Computed values

Cu4Ag2AsPS8 in Pm, no. 6 by r2SCAN meta-GGA → volume 19 Å³ per atom
CdSiPBi in I212121, -1.2% uniaxial strain along [010] by r2SCAN+D4 → volume 26 Å³ per atom
RhPb2F7 in P2_1/c, no. 14 by r2SCAN meta-GGA → volume 15 Å³ per atom [expt.: volume 14.57 Å³/atom (diffraction)]
CuPTe3 in Cmc2_1, no. 36 by HSE06 hybrid DFT → volume 27 Å³ per atom
vacancy-ordered double perovskite cesium hexabromozirconate by DFT (PBEsol) → volume 35 Å³ per atom
TiSi3O8 in C2/m, no. 12 by PET-OMAD-S (machine-learned potential) → volume 8 Å³ per atom
CuLiNaOF2 in P1, no. 1 by r2SCAN meta-GGA → volume 10 Å³ per atom
SO2 (sulfurous anhydride) in Aea2, no. 41, under an applied pressure of 2 GPa by DFT-LDA → volume 13 Å³ per atom [expt.: SO2 (Aea2) at ambient pressure: volume 18.45 Å³/atom (143 K, diffraction)]
IrNi5Fe6 in Cmmm, no. 65 by r2SCAN meta-GGA → volume 12 Å³ per atom
RbCsBr2F2 in I4mm, no. 107, under an applied pressure of 1 GPa by r2SCAN meta-GGA → volume 28 Å³ per atom
Nb2P in Pnma, no. 62 by PET-OMat-S (machine-learned potential) → volume 16 Å³ per atom [expt.: Nb2P (Pmma): volume 15.89 Å³/atom (diffraction)]
CuAl0.375In0.625S2 in I-42d, random alloy by r2SCAN meta-GGA → volume 20 Å³ per atom
CdRbCl2Br in P4/mmm, no. 123 by HSE06 hybrid DFT → volume 31 Å³ per atom
ZrSi3CGe3 in R3m by HSE06 hybrid DFT → volume 20 Å³ per atom
Y6Si2Se3S in C2/m, no. 12 by r2SCAN meta-GGA → volume 24 Å³ per atom
Pd4Si in Cmmm by DFT-LDA → volume 15 Å³ per atom
Ga2Nb4BC in P-3m1, no. 164 by PET-OMAD-S (machine-learned potential) → volume 15 Å³ per atom
IrCuCs2I6 in Fm-3m, no. 225 by DFT (PBEsol) → volume 34 Å³ per atom
Hf20SrSe12 in R-3m, no. 166 by r2SCAN meta-GGA → volume 21 Å³ per atom
TlFr2F5 in P4/mmm, no. 123 by r2SCAN meta-GGA → volume 26 Å³ per atom
LaAu2(SO4)4 in C2/m by r2SCAN meta-GGA → volume 15 Å³ per atom
Ho3NTe3 in P2_1/c, no. 14 by r2SCAN+rVV10 → volume 27 Å³ per atom
CsCl-type CdY by r2SCAN meta-GGA → volume 26 Å³ per atom [expt.: volume 25.72 Å³/atom (diffraction)]
GaZn2CuO4 in Pmn2_1, no. 31 by DFT (PBEsol) → volume 12 Å³ per atom
GaSc4N5 in Immm, no. 71 by PET-OMAD-S (machine-learned potential) → volume 11 Å³ per atom
GaFe5Mn2N8 in I-4m2, no. 119 by r2SCAN meta-GGA → volume 11 Å³ per atom
La4CoAu2 in C2/m by r2SCAN meta-GGA → volume 29 Å³ per atom
rhombohedral LaAlO3 in R-3c by r2SCANh → volume 11 Å³ per atom [expt.: volume 11.05 Å³/atom (diffraction)]
CrNaCs2Br6 in P-3m1, no. 164 by r2SCAN+U+rVV10 → volume 32 Å³ per atom
Ge5Si5C2 in Cm, no. 8, under uniaxial strain of +1.6% in the [010] direction by r2SCAN meta-GGA → volume 18 Å³ per atom
Ir2Ni in Pnma, no. 62 by r2SCAN meta-GGA → volume 13 Å³ per atom
Na2AlH5 in P4/mmm, +2.4% biaxial strain in the (110) plane by AM05 → volume 13 Å³ per atom